Comparing methods with experiment: formation energy

rutile-type SiO2: calculated: HSEsol -2.913 eV/atom; LAK -2.843 eV/atom; PBE0 -2.762 eV/atom; MACE-MPA-0 (machine-learned potential) -2.776 eV/atom; PBEsol -2.792 eV/atom; revPBE+D3(BJ) -2.657 eV/atom; rSCAN -2.936 eV/atom; r2SCAN -2.879 eV/atom | experiment: -874.4 kJ/mol, or -3.0207 eV/atom (formation enthalpy, stishovite, 298 K)
L12 MgPt3: calculated: rSCAN -0.607 eV/atom; PBE -0.581 eV/atom; vdW-DF2 -0.646 eV/atom; optB86b-vdW -0.59 eV/atom; PBEsol -0.569 eV/atom; the RPA on formation and cohesion (on PBEsol's orbitals) -0.6 eV/atom; HSE06 -0.68 eV/atom; r2SCAN -0.625 eV/atom | experiment: -178 kJ/mol, or -0.4612 eV/atom (formation enthalpy, powder, 298 K, solution calorimetry in tin)
α-WB: calculated: PET-MAD-S 1.6 (machine-learned potential) -0.391 eV/atom; LDA -0.423 eV/atom; PBE0 -0.387 eV/atom; r²SCAN0 -0.396 eV/atom; PBEsol -0.428 eV/atom; PBE -0.373 eV/atom; r2SCAN -0.379 eV/atom; r²SCANh -0.386 eV/atom | experiment: -63 kJ/mol, or -0.326 eV/atom (formation enthalpy, α, tetragonal Bg α-MoB-type, 298 K)
Li3Bi (Fm-3m): calculated: HSE06+D3 -0.72 eV/atom | experiment: -232.3 kJ/mol, or -0.6019 eV/atom (formation enthalpy); -55.5 kcal/mol, or -0.602 eV/atom (formation enthalpy, 298 K)
VOCl (Pmmn): calculated: r²SCAN+D3 -2.22 eV/atom; PBE+D3(BJ) -1.819 eV/atom; PBE -1.812 eV/atom; r2SCAN -2.219 eV/atom; vdW-DF-cx -1.936 eV/atom; r²SCAN+D4 -2.26 eV/atom; LDA -2.063 eV/atom; PBEsol -1.871 eV/atom | experiment: -607 kJ/mol, or -2.097 eV/atom (formation enthalpy, 298.15 K); -149 kcal/mol, or -2.15 eV/atom (formation enthalpy)
cubic ZnS: calculated: r²SCAN+D3 -0.974 eV/atom; HSE06 -0.972 eV/atom; optB86b-vdW -0.85 eV/atom; PBE0 -0.982 eV/atom; MACE-MPA-0 (a learned potential that was trained on PBE), at its own relaxed structure and not DFT's -0.809 eV/atom; PBE -0.822 eV/atom; revPBE -0.784 eV/atom; PET-MAD (a learned potential that was trained on r²SCAN), at its own relaxed structure and not DFT's -0.996 eV/atom | experiment: -206 kJ/mol, or -1.07 eV/atom (formation enthalpy, 298 K, thermochemical tables); -203 kJ/mol, or -1.05 eV/atom (formation enthalpy, zinc blende, 298 K); -206.1 kJ/mol, or -1.068 eV/atom (formation enthalpy); -205.98 kJ/mol, or -1.0674 eV/atom (formation enthalpy, sphalerite, 298.15 K)
anti-bixbyite Ca3N2: calculated: r²SCAN+rVV10 -0.999 eV/atom; r²SCANh -0.927 eV/atom; r2SCAN -0.953 eV/atom | experiment: -435 kJ/mol, or -0.902 eV/atom (formation enthalpy, 298 K); -431 kJ/mol, or -0.893 eV/atom (formation enthalpy, 298 K)
orthorhombic LaFeO3 (Pnma): calculated: HSE06 -2.734 eV/atom; revPBE+D3 -2.396 eV/atom; r2SCAN -2.79 eV/atom; HSEsol -2.811 eV/atom; vdW-DF-cx -2.557 eV/atom; PBE -2.397 eV/atom; LDA -2.717 eV/atom; PBE+D3 -2.467 eV/atom | experiment: -1374 kJ/mol, or -2.848 eV/atom (formation enthalpy, 298 K)
C4H9NO3 (P212121): calculated: MACE-MPA-0+D3(BJ) (machine-learned potential) -0.691 eV/atom; r²SCAN+rVV10 -0.544 eV/atom; r²SCAN+D3(BJ) -0.563 eV/atom; rVV10 -0.566 eV/atom; r²SCAN+D4 -0.56 eV/atom | experiment: -776.3 kJ/mol, or -0.4733 eV/atom (formation enthalpy)
GeP (C2/m): calculated: PBE+D3(BJ) -0.024 eV/atom; MACE-MPA-0+D3(BJ) (machine-learned potential) -0.002 eV/atom; PET-OMAD-S+D3(BJ) (machine-learned potential) -0.027 eV/atom | experiment: -24.3 kJ/mol, or -0.126 eV per atom (formation enthalpy, relative to white phosphorus, at 298 K, from the dissociation pressure); -21 kJ/mol, or -0.109 eV/atom (formation enthalpy, 298.15 K); -24.37 kJ/mol, or -0.1263 eV/atom (formation enthalpy, 298 K, dissociation pressure); -21 kJ/mol, or -0.11 eV/atom (formation enthalpy, 298.15 K)
chalcopyrite AgGaS2 (I-42d): calculated: r²SCAN+D3 -0.628 eV/atom; vdW-DF3-opt2 -0.525 eV/atom; vdW-DF2 -0.571 eV/atom; PBE0 -0.653 eV/atom; vdW-DF-cx -0.506 eV/atom; r2SCAN -0.639 eV/atom; PET-OMAD-S+D3(BJ) (machine-learned potential) -0.572 eV/atom; HSE06 -0.641 eV/atom | experiment: -302.8 kJ/mol, or -0.7846 eV/atom (formation enthalpy, 298 K, EMF)
GdPd3 (Pm-3m): calculated: RPA, on the r²SCAN structure -0.89 eV/atom; r²SCAN+D3 -0.867 eV/atom; PBEsol -0.848 eV/atom; r2SCAN -0.852 eV/atom; BEEF-vdW -0.857 eV/atom; PBE0 -1.008 eV/atom; HSE06 -0.978 eV/atom; HSE06+D3 -1.042 eV/atom | experiment: -319 kJ/mol, or -0.826 eV/atom (formation enthalpy, powder, direct synthesis calorimetry)